Crystal; Space group; System; Method; Remark; Result; lab value
strontium palladium phosphide Sr2Pd3P3; Immm, orthorhombic; Ca_Sr (next to 6 P and 8 Pd), doped with 25% calcium; r²SCAN; -; "lattice parameter a 4.177 Å; unit-cell parameter b 4.211 Å; c lattice constant 34.24 Å; average distance from the impurity site to the 14 nearest atoms 3.195 Å; relative change in mean atomic volume -1.625 %"; -
potassium lanthanum tantalum oxide KLaTa2O6; Fm-3m, cubic; F_O, doped with 8.33% fluorine; r²SCAN; -; "lattice parameter a 8.099 Å; average distance from the impurity site to the 2 nearest atoms 2.152 Å; relative change in mean atomic volume 1.819 %"; -
tantalum titanium carbide Ta3Ti2C5; R-3m, rhombohedral; -; r²SCAN; -; "lattice parameter a 3.123 Å; c lattice constant 38.18 Å"; -
dichromium boride; Fddd, orthorhombic; under biaxial strain of +3.6% in the (001) plane; r²SCAN; -; "lattice parameter a 4.340 Å; unit-cell parameter b 7.556 Å; c lattice constant 14.23 Å; density ρ 6.534 g/cc; mean NN distance 2.199 Å; minimum first-shell distance around B 2.172 Å"; "Cr2B (Fddd): a = 4.261, b = 7.402, c = 14.704 Å (powder, X-ray diffraction, on the paper's own axes); unstrained Cr2B (orthorhombic, Fddd): density 6.53 g/cm³ (calculated from lattice constants)"
potassium silver oxide KAgO2; Pmmm, orthorhombic; -; HSE06; -; "lattice parameter a 2.973 Å; unit-cell parameter b 3.668 Å; c lattice constant 5.898 Å; density ρ 4.620 g/cc; mean NN distance 2.211 Å; minimum first-shell distance around O 1.993 Å"; -
AgP2BiS6; P-1, triclinic; Zr_Bi, 1 out of 4; r²SCAN; -; "lattice parameter a 6.434 Å; unit-cell parameter b 7.204 Å; c lattice constant 9.706 Å; average distance from the impurity site to the 7 nearest atoms 2.758 Å; relative change in mean atomic volume -3.250 %"; -
alpha-cadmium arsenide; I41/acd, tetragonal; -; OFR2; -; "lattice parameter a 12.608 Å; c lattice constant 25.414 Å"; a = 12.67, c = 25.48 Å (α, body-centered tetragonal, single crystal, X-ray Weissenberg photographs)
Y-Ga compound YGa2; P6/mmm, hexagonal; -; PBEsol; -; "lattice parameter a 4.166 Å; c lattice constant 4.028 Å"; a = 4.197, c = 4.094 Å (polycrystal, powder X-ray diffraction)
zinc niobium fluoride ZnNbF6; P312, trigonal; at 15 GPa; r²SCAN; -; "lattice parameter a 4.620 Å; c lattice constant 4.662 Å; density ρ 5.245 g/cc; mean NN distance 1.954 Å; minimum first-shell distance around Nb 1.954 Å; longest Nb–neighbour distance in the first coordination sphere 1.954 Å"; -
enargite-type copper selenophosphate; -; under biaxial strain of -2% in the (001) plane; r²SCAN; -; "lattice parameter a 7.520 Å; unit-cell parameter b 6.534 Å; c lattice constant 6.453 Å; density ρ 5.629 g/cc; mean NN distance 2.297 Å; minimum first-shell distance around Cu 2.365 Å"; Cu3PSe4 (Pmn21): a = 7.685, b = 6.656, c = 6.377 Å (on the paper's own axes)
Hf-Nb-Al compound Hf3NbAl8; Cm, monoclinic; Zn_Al (site 2 of 4), 1 out of 24; r²SCAN; -; "lattice parameter a 9.042 Å; unit-cell parameter b 5.221 Å; c lattice constant 9.009 Å; average distance from the impurity site to the 6 nearest atoms 2.575 Å; relative change in mean atomic volume -0.358 %"; -
Sb4As2SeS2; P-1, triclinic; C2/m ordered phase; PBEsol; -; "lattice parameter a 3.930 Å; unit-cell parameter b 6.937 Å; c lattice constant 9.202 Å; density ρ 5.618 g/cc; mean NN distance 2.706 Å"; -
Cd4As2I3; Pa-3, cubic; -; BLYP; -; lattice parameter a 13.696 Å; a = 12.993 Å (diffraction)
Sr3Bi2; R-3; -; r²SCAN; -; "lattice parameter a 9.934 Å; c lattice constant 21.31 Å; density ρ 5.588 g/cc; mean NN distance 3.360 Å; minimum pair distance r_min around Bi sites 3.314 Å"; -
manganese oxide Mn6O; P-31m, trigonal; -1.5% axial strain in the [11-20] direction; r²SCAN; -; "lattice parameter a 4.533 Å; c lattice constant 3.932 Å; density ρ 8.288 g/cc; mean NN distance 1.939 Å; minimum first-shell distance around O 1.930 Å; longest O–neighbour distance in the first coordination sphere 1.945 Å"; -
In2BP3; I-4m2, tetragonal; -; r²SCAN; -; "lattice parameter a 3.769 Å; c lattice constant 17.23 Å; density ρ 4.524 g/cc; mean NN distance 2.317 Å; closest atom–atom distance 2.151 Å"; -
sodium β-alumina (NaAl11O17); -; -; BLYP; -; "lattice parameter a 5.682 Å; c lattice constant 22.914 Å"; a = 5.58, c = 22.45 Å (β-alumina)
BaNiO3; P63mc; Rb substituting for Ba, 1 in 6; PBEsol; -; "lattice parameter a 5.612 Å; c lattice constant 4.792 Å; average distance from the impurity site to the 18 nearest atoms 3.126 Å; relative change in mean atomic volume 0.913 %"; -
Li14P2N6O3; P-3, trigonal; under biaxial strain of -1.2% in the (0001) plane; r²SCAN; -; "lattice parameter a 5.558 Å; c lattice constant 7.999 Å; density ρ 2.260 g/cc; mean NN distance 1.840 Å; minimum first-shell distance around O 1.755 Å; longest O–neighbour distance in the first coordination sphere 1.987 Å"; unstrained Li14P2N6O3 (P-3): a = 5.688, c = 8.085 Å (powder X-ray diffraction)
α-silver gallium oxide; R-3m, rhombohedral; -; AM05; -; "lattice parameter a 2.992 Å; c lattice constant 18.540 Å"; a = 2.989, c = 18.523 Å (3-layer polytype, powder XRD)
Nb-Ru-Ni-Al compound NbRu5NiAl5; I-4m2, tetragonal; -; r²SCAN; -; "lattice parameter a 4.246 Å; c lattice constant 17.95 Å"; -
platinum nickel silicide PtNi2Si4; R-3m, rhombohedral; -; r²SCAN; -; "lattice parameter a 3.668 Å; c lattice constant 24.43 Å; density ρ 7.432 g/cc; mean NN distance 2.340 Å; minimum first-shell distance around Pt 2.515 Å; longest Pt–neighbour distance in the first coordination sphere 2.551 Å"; -
cesium zinc tin selenide Cs2ZnSn3Se8; P212121, orthorhombic; -; BEEF-vdW; -; "lattice parameter a 8.034 Å; unit-cell parameter b 13.600 Å; c lattice constant 18.983 Å"; a = 7.815, b = 12.653, c = 18.375 Å (293 K, diffraction, on the paper's own axes)
lithium barium arsenide Li4BaAs2; R-3m, rhombohedral; Te_As, 1 out of 14; r²SCAN; -; "lattice parameter a 4.479 Å; c lattice constant 25.27 Å; average distance from the impurity site to the 7 nearest atoms 2.862 Å; relative change in mean atomic volume 1.087 %"; -
cubic aluminum nitride; F-43m, cubic; -; PBEsol; -; lattice parameter a 4.378 Å; a = 4.38 Å (zincblende, 298 K)
CuAl3P2Se2; P-4m2; +2% biaxial strain in the (001) plane; r²SCAN; -; "lattice parameter a 3.970 Å; c lattice constant 10.87 Å; density ρ 3.531 g/cc; mean NN distance 2.397 Å; minimum first-shell distance around P 2.384 Å; longest P–neighbour distance in the first coordination sphere 2.393 Å"; -
Pt-Mn compound Pt3Mn4; R3, rhombohedral; at 10 GPa; PBEsol; "not the ground state; doubtful: the cells may be in different spin or electronic states, so their differences needn't come from the stated change"; "lattice parameter a 6.826 Å; c lattice constant 6.378 Å; density ρ 15.58 g/cc; mean NN distance 2.459 Å; minimum first-shell distance around Pt 2.515 Å; longest Pt–neighbour distance in the first coordination sphere 2.754 Å"; -
Pt-Ni compound Pt3Ni; P4/mmm, tetragonal; +1.6% axial strain in the [001] direction; PBEsol; -; "lattice parameter a 2.713 Å; c lattice constant 7.622 Å; density ρ 19.06 g/cc; mean NN distance 2.628 Å; minimum first-shell distance around Pt 2.599 Å; longest Pt–neighbour distance in the first coordination sphere 2.813 Å"; -
Ir-Zn-Al compound Ir5ZnAl4; P4/mmm, tetragonal; -; r²SCAN; -; "lattice parameter a 2.991 Å; c lattice constant 14.99 Å"; -
francium iridium fluoride Fr3IrF6; Fm-3m, cubic; -; HSE06; -; "lattice parameter a 9.766 Å; density ρ 6.955 g/cc; mean NN distance 2.391 Å; closest atom–atom distance 2.011 Å"; -
MgCd4S3Te2; R3m, rhombohedral; -3% axial strain in the [0001] direction; HSE06; -; "lattice parameter a 4.368 Å; c lattice constant 51.72 Å; density ρ 4.811 g/cc; mean NN distance 2.597 Å; minimum first-shell distance around S 2.522 Å; longest S–neighbour distance in the first coordination sphere 2.609 Å"; -
Sr2Pt2InSn3; P1; -; PBEsol; -; "lattice parameter a 4.429 Å; unit-cell parameter b 6.144 Å; c lattice constant 7.621 Å; density ρ 8.895 g/cc; mean NN distance 2.868 Å; average bond length from In to its 3 closest atoms 2.810 Å"; -